Task: estimate the G0W0 from r2SCAN result for trigonal Sn2GeS6 (space group P-31m).
Answer: calculated band gap by G0W0 2.33 eV

Experimentally, HfS2 (P-3m1) has a band gap of 2.0 eV (1T layered).
Q: What does G0W0 from r2SCAN give for 1T-hafnium(IV) sulfide?
A: The calculated band gap by G0W0 is 2.13 eV.